Compound  Space group  System  Theory  GGA-RPBE atomic volume [Å³/atom]  RPBE formation energy [eV/atom]  lab value
Ga3Pd5  Pbam  compare: mixture  RPBE  15.43  -0.607  volume = 14.35 Å³/atom (diffraction)